Simulation summary

Within MACE-MPA-0 (machine-learned potential), tetragonal LiLaAg₄Ge₄ (P4mm) is found to have a lowest optical-branch frequency at the BZ center (negative for an imaginary mode) of -35.26 1/cm.

Within PBEsol, rock-salt ScBi (Fm3̄m) is found to have a DOS within ~0.2 eV of EF of 0.198 states/eV per atom, an average band velocity magnitude at EF of 6.418 10⁵ m/s, a polycrystalline shear modulus in the Voigt-Reuss-Hill approximation of 33.85 GPa, a Young's modulus E in the Hill approximation of 86.57 GPa, a C11 of 150.9 GPa and a C12 of 22.42 GPa.

wurtzite AlN (P6₃mc) (-0.75% uniaxial strain along [11-20]) was studied in MEAM (force field), where its volume per atom equals 10.4 Å³/atom. Experimentally, unstrained AlN (P63mc) has a volume of 10.43 Å³/atom (diffraction).

Bi4Te3Se3 (R3m) (start: r²SCAN) was studied in G0W0@r2SCAN, where its lowest direct Eg^QP (G0W0 from r2SCAN) equals 0.67 eV and its energy of the minimum direct gap above Eg in r²SCAN-based G₀W₀ equals 0.00 eV.

Within optB86b-vdW, the (110) surface of zinc-blende InP (F-43m) (12.5 Å film) is found to have an E_vac − E_CBM of 4.24 eV. Experiment gives the (110) surface of InP (F-43m) a surface electron affinity of 4.4 eV ((110) face, derived from the photoelectric threshold).

triclinic BaH₃BO₄ (P1̄) was studied in r2SCAN+rVV10, where its ρ equals 4.00 g/cc, its ΔE vs. competing phases equals 55 meV atom⁻¹ and its atomization energy per atom equals 5.02 eV atom⁻¹.

Within PBEsol+DMFT at 600 K with a fixed double counting, orthorhombic Sc₃Fe₂Si₃ (Cmcm) (double counting: fixed, kelvin: 600) is found to have a magnetic-ion character at the poorer band edge in DMFT, set to 0 if gapless or if a wide band determines the gap of 0.0 %.

TiMoC (P3m1) was studied in PBE, where its volume per atom equals 12.7 Å³/atom.

Within r2SCAN+rVV10, monoclinic AuSc₂GeTe₅ (P2/m) is found to have a ρ of 6.01 g/cc, a ΔE vs. competing phases of 98 meV atom⁻¹ and an atomization energy per atom of 3.94 eV atom⁻¹.

Zr (Fm-3m) was studied in r2SCAN, where its volume per atom equals 23.3 Å³/atom. Measurements on Zr (Im-3m) find a volume of 23.72 Å³/atom (diffraction).

Within LAK, cubic Ca₃CdO₄ (Pm3̄m) (remark: doubtful: it includes the strain energy of another functional's geometry) is found to have a mixing energy relative to CdO and CaO in the Fm3̄m structure of -11.26 meV atom⁻¹.

Within PBEsol, LiMgIn (P63/mmc) (wavelength: 800, thickness: 10) is found to have a CIE b* of 2, a chroma of 2, a solar absorptance αs (flat surface) of 21 %, a visible light transmittance of a film 10 nm thick of 24 %, an energy width of the hyperbolic regime of 0.00 eV and a difference in reflectivity between polarization directions at a wavelength of 800 nm of 2 points.

Within r2SCAN+rVV10, monoclinic Ga₂SnBr₄ (C2/m) is found to have an E_form of -0.62 eV atom⁻¹.

trigonal KTiIO₆ (P312) was studied in r2SCAN+rVV10, where its E_form equals -1.70 eV atom⁻¹.

tetragonal ordered Sn₀.₂₅Si₀.₇₅ (P4̄m2) was studied in PBEsol, where its incompressibility equals 76 GPa.

SrHg6Te (Cmcm) was studied in r2SCAN+rVV10, where its magnetization M equals 0.00 μB per atom.

Within r2SCAN, cubic RbMnN₂ (Fd3̄m) is found to have an E_form of -0.34 eV atom⁻¹.

alpha-Ti (P6₃/mmc) (-2.4% biaxial strain in the (0001) plane) was studied in r2SCAN, where its DOS within ~0.2 eV of EF equals 0.893 states/eV per atom, its average band velocity magnitude at EF equals 2.930 10⁵ m/s, its direction-averaged Drude plasma frequency equals 3.800 eV, its ħω_p,ab equals 3.654 eV, its free-carrier plasma energy in the c direction equals 4.077 eV and its bulk resistivity × MFP, directional mean equals 12.53 10⁻¹⁶ Ω m². Experimentally, unstrained Ti (P63/mmc) has a plasma energy of 2.52 eV (Drude fit by eye to infrared optical constants).

Within r2SCAN+rVV10, tetragonal NaSrBiI₂ (P4/nmm) is found to have a magnetization M of 0.00 μB per atom.

Within optB88-vdW, cubic CaF₂ (Fm3̄m) is found to have a volume per atom of 13.7 Å³/atom. Measurements on it find a volume of 13.58 Å³/atom (diffraction).

Within r2SCAN linear response, tetragonal MnTe (P4/nmm) (transition: Néel) is found to have a Weiss constant θ from linear-response Jij of -1832 K, a width of the magnon spectrum calculated by linear response of 114 meV and a magnon velocity from linear response of 34.6 km s⁻¹. Experiment gives MnTe (phase not stated) a Curie-Weiss temperature of -690 K (hexagonal layer magnetic ion lattice).

orthorhombic NbNCl₂ (Imm2) was studied in r2SCAN+rVV10, where its volume per atom equals 21.2 Å³/atom.

2H-MoSSe (+1% biaxial strain in the (0001) plane) was studied in LDA, where its calculated minimum direct energy gap equals 1.446 eV.

triclinic CsPbLuF₆ (P1̄) was studied in PBE, where its magnetization M equals 0.00 μB per atom.

Within r2SCAN, Cr3O4 (I41/amd) is found to have a ρ of 5.08 g/cc and an atomization energy per atom of 5.34 eV atom⁻¹.

CaAg2 (P63/mmc) was studied in a learned potential, which relaxed it where DFT didn't, where its volume from machine-learning force field relaxation without DFT refinement equals 21.70 Å³/atom, its MLFF formation energy at the MLFF-optimized geometry equals -0.215 eV atom⁻¹ and its MLIP E_hull (MLIP-relaxed structure) equals 6 meV atom⁻¹.

Within optB86b-vdW, Pa2Al (R-3m) is found to have a volume per atom of 22.6 Å³/atom.

hexagonal InAlTe₃ (P6₁) was studied in r2SCAN, where its volume per atom equals 34.7 Å³/atom.

tetragonal AgAl₃ (I4/mmm) was studied in MACE-MPA-0 (machine-learned potential), where its E_form equals 0.04 eV atom⁻¹.

Mo (Im-3m) (+1.6% biaxial strain in the (001) plane) was studied in r2SCAN, where its ρph(300 K) in the ab plane equals 6.090 μΩ-cm, its c-axis electron-phonon resistivity at 300 K equals 5.957 μΩ-cm, its electron-phonon coupling parameter equals 0.444 and its electron mean free path at 300 K equals 12.26 nm. When unstrained Mo (Im-3m) is measured, the resistivity is 5.34 μΩ cm (polycrystal, 293 K, handbook value) and the electron–phonon coupling constant is 0.41 (by McMillan's formula, inverted McMillan formula from Tc and the Debye temperature). When unstrained Mo (bcc, Im-3m) is measured, the resistivity is 5 μΩ cm (298 K).

A sheet of Mg2BrCl3 (C2/m) (2 layers) was studied in PBE+D3(BJ), where its cleaving energy equals 0.20 J/m².

Within r2SCAN+rVV10, trigonal SbSeI (P3m1) is found to have a magnetization M of 0.00 μB per atom.